When IrSi (Pnma) is measured, the work function is 5.08 eV (photoemission in UHV). r2SCAN meta-GGA predicts that a (100)-oriented orthorhombic IrSi surface (terminated by a half-occupied layer of Ir over Si) has a work function of 4.1 eV.
r2SCAN meta-GGA predicts that the (110) surface of YZrAsS (space group P4/nmm) has a work function of 3.1 eV.